Calculated properties

formula	space group	theory	bulk modulus B [GPa]	lab value
orthorhombic Br4K3Rb	#65	PET-MAD-S 1.6+D3(BJ) (machine-learned potential)	15	-
orthorhombic B6RuTb2	#55	r²SCAN	207	-
BaZnSi3	I4mm	PBEsol	70	-
tetragonal As4BaMo16Ta18	#123	r2SCAN+rVV10	171	-
monoclinic As3Eu2Zn2	#12	r²SCAN	59	-
β-iron(II) selenide	#129	r2SCAN+rVV10	29	bulk modulus = 30 GPa (tetragonal, high-pressure X-ray diffraction)
orthorhombic manganese distannide	#70	r²SCAN	54	-
cubic F6NbTl	#225	r²SCAN	15	-
monoclinic As4HfNi4Ti2	#6	r²SCAN	151	-
monoclinic Al2Ca2Zn	#12	r²SCAN	46	-
tetragonal AlHf2Ru3	#123	r²SCAN	212	-
tetragonal La10S19	#86	r²SCAN	75	-